[HSE06] monoclinic K6ICl5 (C2/m): calculated band gap = 5.67 eV
[DD-r²SCANH] CaO6Cl2 (C2/c), on the lattice of CaO6Br2: calculated band gap = 9.23 eV
[HSE06] orthorhombic CN (Pnnm): calculated band gap = 5.36 eV
[HSE06] monoclinic OsBi3O7 (P2_1): calculated band gap = 1.57 eV
[r2SCAN] rhombohedral In4NSb3 (R3m), P = 4.5 GPa: calculated band gap = 0.00 eV
[HSE06] triclinic MoLuO4 (P-1): calculated band gap = 1.98 eV
[PBE0] cubic CdFrCl3 (Pm-3m): calculated band gap = 3.76 eV
[r2SCAN] Mg3PN (P4/mbm): calculated band gap = 1.97 eV
[DD-r²SCANH] orthorhombic Bi2MgBa2 (Cmc2_1): calculated band gap = 1.20 eV
[AM05] cubic AlCa2AsO6 (Fm-3m): calculated band gap = 2.24 eV
[HSE06] tetragonal ordered Sr1.5Ca0.5Cu (P4/mmm): calculated band gap = 0.00 eV
[DD-RSH-CAM] rhombohedral MnCaSiCO6 (R3): calculated band gap = 6.80 eV
[TPSS] orthorhombic Al2B3N4P (Imm2): calculated band gap = 0.97 eV
[PBEsol+D3] triclinic C12H4I4O2S4 (P-1), P = 4.5 GPa: calculated band gap = 0.00 eV
[HSE06] Na4Sc3VO8 (R-3m): calculated band gap = 3.05 eV
[LDA] monoclinic SnSr3Li4GeN6 (Cm): calculated band gap = 1.81 eV
[HSE06] trigonal MnCuNaSe2 (P3m1): calculated band gap = 1.77 eV
[HSE06] LiYb2Cl5 (C2/c): calculated band gap = 3.79 eV
[vdW-DF-cx] trigonal HfZr2S2Se4 (P3m1): calculated band gap = 0.36 eV
[r²SCAN-L] tetragonal CoMoNb (I4mm): calculated band gap = 0.00 eV
[HSE06] In0.756Ga0.244As (F-43m), statistically disordered mixed crystal: calculated band gap = 0.59 eV
[HSE06] orthorhombic ZrCuNaS3 (Cmcm): calculated band gap = 1.40 eV; vs experiment: band gap = 1.4 eV (powder, diffuse reflectance)
[HSE06] tetragonal RhZnTi4 (P4/mmm), SL with (m, n) = (1, 1): calculated band gap = 0.00 eV
[r2SCAN] tetragonal Pt5MoV4 (P4/mmm): calculated band gap = 0.00 eV
[MS1] trigonal PtHfSSe3 (P3m1): calculated band gap = 0.45 eV
[G0W0 with spin-orbit coupling] tetragonal BiSF (P4/nmm): calculated band gap = 2.00 eV
[LDA] hexagonal VHfCN (P-6m2): calculated band gap = 0.00 eV
[HSE06] triclinic CuCsS6 (P-1): calculated band gap = 1.86 eV; vs experiment: band gap = 2.2 eV
[HSEsol] orthorhombic ordered Mo0.5W0.5 (Amm2): calculated band gap = 0.00 eV
[GW (G0W0 from r²SCAN)] monoclinic SrRh2Se4O12 (P2/m): calculated band gap = 3.18 eV
[PBEsol] orthorhombic Ag2GeS3 (Cmc2_1): calculated band gap = 0.39 eV; vs experiment: band gap = 1.98 eV (optical absorption edge)
[RS-DDH] trigonal AlAsSiS (P3m1), (0001) biaxial strain, ε = +0.5%: calculated band gap = 1.99 eV